## Au$_{6}$LiAg in Cmmm
r2SCAN+D3(BJ)-ATM results
V/N: 16.8 A^3/atom

## Rb3InS3 in C2/m
r2SCAN+rVV10 results
V/N: 33.2 A^3/atom

## Cs2AgCrBr6 in Fm-3m
r2SCAN+U+rVV10 results
V/N: 30.5 A^3/atom

## MgZn$_{5}$Se$_{2}$Te$_{4}$ in P3m1
r2SCAN results
V/N: 27.4 A^3/atom

## Cu$_{5}$RhBr$_{12}$ in C2/m
r2SCAN+U+rVV10 results
V/N: 24.3 A^3/atom

## ScPd$_{7}$Sb$_{2}$ in I4/mmm
r2SCAN results
V/N: 17.8 A^3/atom

## ordered GeS$_{0.75}$Te$_{0.25}$ in R3m
LDA+U results
V/N: 23.0 A^3/atom

## tetragonal SnPb$_{2}$SiSb$_{4}$ in I$\bar{4}$, under an applied pressure of 4.5 GPa
optB88-vdW results
V/N: 27.6 A^3/atom

## Ru$_{6}$Si in Cmcm
r2SCAN results
V/N: 13.2 A^3/atom

## Cs$_{2}$RbMg$_{3}$H$_{9}$ in R$\bar{3}$m
MACE-MPA-0 (machine-learned potential) results
V/N: 16.4 A^3/atom

## Ir4CuAuZn6 in P2/m
r2SCAN results
V/N: 13.7 A^3/atom

## TiPd$_{2}$ in I4/mmm
r2SCAN results
V/N: 15.2 A^3/atom

## SrIn$_{6}$Sn$_{2}$ in P4/mmm
r2SCAN results
V/N: 28.8 A^3/atom

## YSb$_{2}$ in Pnma
r2SCAN+rVV10 results
V/N: 27.3 A^3/atom

## CaMg$_{3}$Ti$_{4}$N$_{8}$ in P1
r2SCAN results
V/N: 12.9 A^3/atom

## Au$_{2}$Al in P6$_{3}$/mmc
LDA results
V/N: 16.9 A^3/atom

## Ba$_{2}$BN$_{2}$H in R$\bar{3}$m
r2SCAN results
V/N: 22.1 A^3/atom

## TiTaRu$_{2}$ in Fm$\bar{3}$m
PBEsol results
V/N: 14.8 A^3/atom

## ordered Sc$_{0.25}$Al$_{0.75}$N in Amm2, -1.6% uniaxial strain parallel to [010]
r2SCAN results
V/N: 11.3 A^3/atom

## KTl$_{2}$Cl$_{3}$ in Cmmm
r2SCAN results
V/N: 31.0 A^3/atom

## Hf6Se5S in P-62m
r2SCAN results
V/N: 18.8 A^3/atom

## L12 MnNi3 in Pm-3m, -2% uniaxial strain along [110]
PBEsol results
V/N: 10.7 A^3/atom
experiment: unstrained MnNi3 (Pm-3m): volume = 11.60 Å³/atom (diffraction)

## Y$_{4}$Ag$_{2}$ZnGa in R$\bar{3}$m
HSE06 results
V/N: 23.8 A^3/atom

## Cs3Bi4 in Immm
r2SCAN results
V/N: 51.7 A^3/atom